{"compound": "Ca2LaTaO6", "space_group": "R-3, rhombohedral", "method": "r²SCAN+D3(BJ)-ATM", "E_f [eV atom⁻¹]": -3.39}
{"compound": "cubic Laves phase NbCr2", "method": "MACE-MPA-0 (a learned potential that was trained on PBE), at its own relaxed structure and not DFT's", "E_f [eV atom⁻¹]": -0.04, "measured": "formation enthalpy -8.701 kJ/mol (drop solution calorimetry)"}
{"compound": "La2Te4O11", "space_group": "C2/c, monoclinic", "method": "r²SCAN", "E_f [eV atom⁻¹]": -1.98, "measured": "formation enthalpy -3116.5 kJ/mol (298.15 K, solution calorimetry)"}
{"compound": "matlockite-type SrClF", "space_group": "P4/nmm", "method": "rVV10", "E_f [eV atom⁻¹]": -3.50}
{"compound": "V2NiPd5", "space_group": "I4/mmm, tetragonal", "method": "LDA", "remark": "doubtful: it includes the strain energy of another functional's geometry", "E_f [eV atom⁻¹]": -0.16}
{"compound": "Cu3Cr4Te8", "space_group": "Imm2, orthorhombic", "method": "r²SCAN", "E_f [eV atom⁻¹]": -0.36}
{"compound": "Ga2AlSe3", "space_group": "P-31m, trigonal", "method": "r²SCAN+rVV10", "E_f [eV atom⁻¹]": -0.71}
{"compound": "CoAsO4", "space_group": "C2/m, monoclinic", "method": "HSE06+D3(BJ)", "E_f [eV atom⁻¹]": -1.25}
{"compound": "filled beta-Mn-type Mo3Rh2N", "method": "r²SCAN", "E_f [eV atom⁻¹]": -0.28}
{"compound": "Pd3Al", "space_group": "I4/mcm", "method": "r²SCAN", "E_f [eV atom⁻¹]": -0.64}
{"compound": "LaPtCuZn2", "space_group": "P4/nmm, tetragonal", "method": "r²SCAN", "E_f [eV atom⁻¹]": -0.59}
{"compound": "Pb5SSe2Te2", "space_group": "I4mm, tetragonal", "method": "rev-vdW-DF2", "E_f [eV atom⁻¹]": -0.49}
{"compound": "AgMnS2", "space_group": "P6_3/mmc, hexagonal", "method": "rMS-RPBEl", "E_f [eV atom⁻¹]": -0.33}
{"compound": "Fe2PtPdNi4", "space_group": "P4/mmm, tetragonal", "method": "SevenNet-0 (machine-learned potential)", "E_f [eV atom⁻¹]": -0.02}
{"compound": "KInS", "space_group": "Cmcm, orthorhombic", "method": "PBEsol", "E_f [eV atom⁻¹]": -0.78}
{"compound": "Cu2Co2Pd12S7", "space_group": "P-43m, cubic", "method": "r²SCAN", "E_f [eV atom⁻¹]": -0.29}
{"compound": "C3H9N3O2", "space_group": "P2_12_12_1, orthorhombic", "method": "r²SCAN+rVV10", "E_f [eV atom⁻¹]": -0.47}
{"compound": "In2ZrSe3", "space_group": "P2_1/m, monoclinic", "method": "TPSS", "remark": "doubtful: it includes the strain energy of another functional's geometry", "E_f [eV atom⁻¹]": -0.85}
{"compound": "Ba2CaFeV2F14", "space_group": "C2/c, monoclinic", "method": "r²SCAN+U", "E_f [eV atom⁻¹]": -3.60}
{"compound": "Cu2ZnTiS4", "space_group": "I-42m", "method": "HSE06", "E_f [eV atom⁻¹]": -0.90}
{"compound": "Zn2Sn3O8", "space_group": "C2/m, monoclinic", "method": "r²SCAN+D3(BJ)-ATM", "remark": "doubtful: it includes the strain energy of another functional's geometry", "E_f [eV atom⁻¹]": -1.72}
{"compound": "Ga2CrVO6", "space_group": "R3, rhombohedral", "method": "r²SCAN+U", "E_f [eV atom⁻¹]": -2.28}
{"compound": "CaMnWO6", "space_group": "P312, trigonal", "method": "LAK", "remark": "doubtful: it includes the strain energy of another functional's geometry", "E_f [eV atom⁻¹]": -2.59}
{"compound": "Ag2PbBr4", "space_group": "C2/m, monoclinic", "method": "HSE06", "E_f [eV atom⁻¹]": -0.76}
{"compound": "AlMo2N5", "space_group": "P-1, triclinic", "method": "r²SCAN", "E_f [eV atom⁻¹]": -0.59}
{"compound": "Ti2RhPtAl2", "space_group": "P-6m2, hexagonal", "method": "RPA@r²SCAN", "remark": "doubtful: it includes the strain energy of another functional's geometry", "E_f [eV atom⁻¹]": -0.84}
{"compound": "AuCuO2", "space_group": "R-3m, rhombohedral", "method": "HSE06", "E_f [eV atom⁻¹]": 0.22}
{"compound": "PbMgTeO6", "space_group": "P-31c, trigonal", "method": "r²SCAN", "E_f [eV atom⁻¹]": -1.50}
{"compound": "Sr2Pd4ZnGe3", "space_group": "P-4m2", "method": "PET-OMAD-S (machine-learned potential)", "E_f [eV atom⁻¹]": -0.71}
{"compound": "Sn2PbSi", "space_group": "I-42d, tetragonal", "method": "LDA", "E_f [eV atom⁻¹]": 0.15}
{"compound": "AlPSe4", "space_group": "C2/c", "method": "r²SCAN+rVV10", "E_f [eV atom⁻¹]": -0.45}
{"compound": "HfZrPtTe6", "space_group": "P3m1, trigonal", "method": "r²SCAN+rVV10", "E_f [eV atom⁻¹]": -0.82}